{"formula": "Ti5Mn2Pd3", "sg": "R-3m", "xc": "r²SCAN", "net magnetic moment μ [μ_B/atom]": 0.04}
{"formula": "LaCuSb2", "sg": "P4/nmm", "xc": "r2SCAN+rVV10", "net magnetic moment μ [μ_B/atom]": 0.00}
{"formula": "Ba2MnGa2O6", "sg": "R-3m", "case": "at 5 GPa", "xc": "HSE", "net magnetic moment μ [μ_B/atom]": 0.27}
{"formula": "Ba2GdFeO6", "sg": "Fm-3m", "xc": "r2SCAN+U", "net magnetic moment μ [μ_B/atom]": 0.00}
{"formula": "Al6Nb14BC7", "sg": "P63/m", "xc": "r²SCAN", "net magnetic moment μ [μ_B/atom]": 0.00}
{"formula": "In2PdCo2Sc5", "sg": "P4/mbm", "xc": "r²SCAN", "net magnetic moment μ [μ_B/atom]": 0.00}
{"formula": "Co2Ca3O7", "sg": "Cmc21", "xc": "r2SCAN+U", "net magnetic moment μ [μ_B/atom]": 0.00}
{"formula": "Co3La2", "sg": "Cmce", "xc": "r²SCAN", "net magnetic moment μ [μ_B/atom]": 0.00}
{"formula": "CoFeMnNb", "sg": "F-43m", "xc": "r²SCAN", "net magnetic moment μ [μ_B/atom]": 1.28}
{"formula": "Ni12GeSb3", "sg": "P4/mmm", "xc": "r²SCAN", "net magnetic moment μ [μ_B/atom]": 0.00}
{"formula": "Rh2CaBaO8", "sg": "C2", "xc": "HSE", "net magnetic moment μ [μ_B/atom]": 0.17}
{"formula": "Mn2CdBr6", "sg": "P-31m", "xc": "HSE", "net magnetic moment μ [μ_B/atom]": 1.11}
{"formula": "LiCa2Si2", "sg": "P4/mbm", "xc": "r²SCAN", "net magnetic moment μ [μ_B/atom]": 0.00}
{"formula": "SnMnKI5", "sg": "C2/c", "xc": "r2SCAN+U+rVV10", "net magnetic moment μ [μ_B/atom]": 0.00}
{"formula": "Al2SeS2", "sg": "P3m1", "xc": "r2SCAN+rVV10", "net magnetic moment μ [μ_B/atom]": 0.00}
{"formula": "Nb2CoSr3O9", "sg": "C2/m", "xc": "r2SCAN+U", "net magnetic moment μ [μ_B/atom]": 0.00}
{"formula": "lithium nickel oxide", "sg": "C2/c", "xc": "AM05", "net magnetic moment μ [μ_B/atom]": 0.25}
{"formula": "NbTaS", "sg": "P4/nmm", "xc": "r²SCAN", "net magnetic moment μ [μ_B/atom]": 0.00}
{"formula": "Ti3CrC4", "sg": "Cmmm", "xc": "OFR2", "net magnetic moment μ [μ_B/atom]": 0.21}
{"formula": "chromium ditelluride", "sg": "Pa-3", "xc": "HSE", "net magnetic moment μ [μ_B/atom]": 1.33, "lab value": "CrTe2 (P-3m1): saturation moment per atom 0.5667 μB"}
{"formula": "ScTi2Zn3", "sg": "P4/mmm", "xc": "r²SCAN", "net magnetic moment μ [μ_B/atom]": 0.00}
{"formula": "CoK6S4", "sg": "P63mc", "xc": "r2SCAN+rVV10", "net magnetic moment μ [μ_B/atom]": 0.00}
{"formula": "A-site-ordered perovskite Cr4Cu3BiO12", "xc": "r2SCAN+U", "net magnetic moment μ [μ_B/atom]": 0.00, "lab value": "Cr4Cu3BiO12 (A-site ordered quadruple perovskite, low-temperature charge-disproportionated phase, C2/m): saturation moment per atom 0.2825 μB (powder, magnetization measurement)"}
{"formula": "TaHfO3N", "sg": "Amm2", "xc": "r²SCAN", "net magnetic moment μ [μ_B/atom]": 0.00}
{"formula": "PtRuCa2O6", "sg": "C2/m", "xc": "r²SCAN", "remark": "doubtful", "net magnetic moment μ [μ_B/atom]": 0.20}
{"formula": "Ti7Pt6Cu3N3", "sg": "Pm-3m", "xc": "r²SCAN", "net magnetic moment μ [μ_B/atom]": 0.00}
{"formula": "Ni2PtCo3", "case": "(100) surface slab, thickness ≈ 11 Å, indices referred to the ordered cell, Pd substituted for the outermost Ni", "xc": "BEEF-vdW", "net magnetic moment μ [μ_B/atom]": 1.12}
{"formula": "Al4Pt2Ti", "sg": "R-3m", "xc": "r²SCAN", "net magnetic moment μ [μ_B/atom]": 0.00}
{"formula": "Co3Mg2O8", "sg": "P-1", "xc": "r2SCAN+U", "net magnetic moment μ [μ_B/atom]": 0.00}
{"formula": "calcium zirconium borate", "sg": "R-3", "xc": "r²SCAN", "net magnetic moment μ [μ_B/atom]": 0.00}
{"formula": "CrPt5P", "sg": "P4/mmm", "case": "spins ferromagnetic", "xc": "DFT-LDA", "net magnetic moment μ [μ_B/atom]": 0.46}
{"formula": "Pu2Rh2In", "sg": "P4/mbm", "case": "+1.5% shear strain between [110] and [001]", "xc": "r²SCAN", "net magnetic moment μ [μ_B/atom]": 1.96}